Crystal; Symmetry; Theory; Remark; Result; experiment
Ba2NBr; R3m; r2SCAN+rVV10; -; E_form -1.50 eV per atom; -
tetragonal Ta2W; I4/mmm; MACE-MPA-0 (machine-learned potential); -; lowest optical phonon frequency at Γ (imaginary shown as negative) 141.5 cm⁻¹; -
monoclinic RbLiZnBr4; P21/m; r2SCAN+rVV10; -; "formation energy relative to the convex hull 29 meV/atom; cohesive energy per atom 2.94 eV per atom; D_calc 3.81 g cm⁻³"; -
cubic Ag3PSe4; P-43n; r2SCAN meta-GGA; -; "formation energy relative to the convex hull 31 meV/atom; cohesive energy per atom 2.90 eV per atom; D_calc 5.82 g cm⁻³"; -
orthorhombic ErSCl; Pmmn; r2SCAN+rVV10; -; "root-mean-square displacement of chlorine atoms along a at 298 K 0.112 angstrom; rms displacement of Cl along the b axis at 298 K 0.174 angstrom; Cl c-axis RMS displacement at 298 K 0.116 angstrom"; -
triclinic Cr(PO4)F; P-1; r2SCAN+U; -; "valence band effective density of states Nv at 300 K 3.2e+20 per cm³; separation of the two highest valence bands in the VBM spin channel 0.05 eV; absolute energy difference between the majority- and minority-spin VBMs 0.48 eV"; -
monoclinic C5H8S3; C2/c; PET-OMAD-S+D3(BJ) (machine-learned potential); -; V/N 10.8 Å³ per atom; -
orthorhombic Al2TiBr8; Pnnm; r2SCAN+U+rVV10; -; average electron effective mass 25.00 m0; -
monoclinic GaTe; C2/m; vdW-DF-cx; -; calculated band-gap energy 0.76 eV; band gap 1.66 eV (layered, 300 K)
orthorhombic MnAlSi; Fdd2; r2SCAN meta-GGA; -; "D_calc 5.11 g cm⁻³; cohesive energy per atom 4.06 eV per atom"; -
Sr3MgSe4; P4/mmm; WC; -; average electron effective mass 0.20 m0; -
monoclinic Fr3ScO3; C2/m; r2SCAN+rVV10; -; "average Bader volume of Fr 37.5 Å3; average Bader volume of Sc 10.2 Å3; average Bader volume of O 19.6 Å3"; -
monoclinic MgHf5N6; C2/m; r2SCAN meta-GGA; -; DOS(EF) 0.23 per eV per atom; -
wurtzite CdSe; P63mc; r2SCANh; -; "G (polycrystalline average) 15.3 GPa; polycrystalline Young's modulus E 41.9 GPa; isotropic Poisson ratio ν 0.367; elastic tensor component C11 74.1 GPa; elastic tensor component C12 44.9 GPa; elastic tensor component C13 38.0 GPa"; shear modulus 15.3 GPa, Young's modulus 50 GPa, Poisson's ratio 0.37, C11 74.1 GPa (hexagonal, single crystal, constant electric field), C12 45.2 GPa (hexagonal, single crystal, constant electric field), C13 39.26 GPa (single crystal, 300 K)
Pr5Rh4Sn10; P4/mbm; r2SCAN meta-GGA; -; "average QTAIM charge of Pr 1.48 e; average QTAIM charge of Rh -1.10 e; average QTAIM charge of Sn -0.30 e"; -
MgO (100) (Fm-3m) on GaAs (100) (F-43m), fit 2; -; HSE06 hybrid DFT; this method missed its lab check; CBM of MgO relative to GaAs 2.48 eV; the interface of MgO with GaAs: conduction band offset 2.2 eV (in size, (001) face, MgO on GaAs(001), photoemission)
rhombohedral Zr3VZn8; R3m; r2SCAN meta-GGA; -; "average QTAIM charge of Zr 1.21 e; average QTAIM charge of V 0.61 e; average QTAIM charge of Zn -0.53 e"; -
PtTe (0001) (R-3m) grown on ZrSiO4 (100) (I41/amd); -; r2SCAN+rVV10; -; "shortest nearest-neighbour distance across the interface 3.15 angstrom; dipole potential step across the interface -0.106 eV"; -
(C4H4N2)(C6H2O2F4); P-1; r2SCAN+rVV10; -; "average QTAIM charge of C 0.59 e; average QTAIM charge of H 0.30 e; average QTAIM charge of O -1.21 e; average QTAIM charge of N -1.30 e; average QTAIM charge of F -0.68 e"; -
trigonal MgBr2 (magnesium bromide); P-3m1; BEEF-vdW, with its ensemble's spread; -; E_form -1.54 eV per atom; formation enthalpy -123.7 kcal/mol (CdI2 type, 298 K)
tetragonal WMoPt4; P4/mmm; r2SCAN meta-GGA; -; V/N 15.3 Å³ per atom; -
KFePaO5; C2/c; r2SCAN+U; -; "mh* (11° from a*) 2.6 m0; hole effective mass mh* at 11° from [001] 3.2 m0; hole mass along the b-axis 19 m0"; -
tetragonal CaCu4Zn4; I4/m; vdW-DF-cx; doubtful: it includes the strain energy of another functional's geometry; E_form -0.05 eV per atom; -
tetragonal Nb3Ir2PtAl2Sb; I-4m2; r2SCANh; -; calculated band-gap energy 0.41 eV; -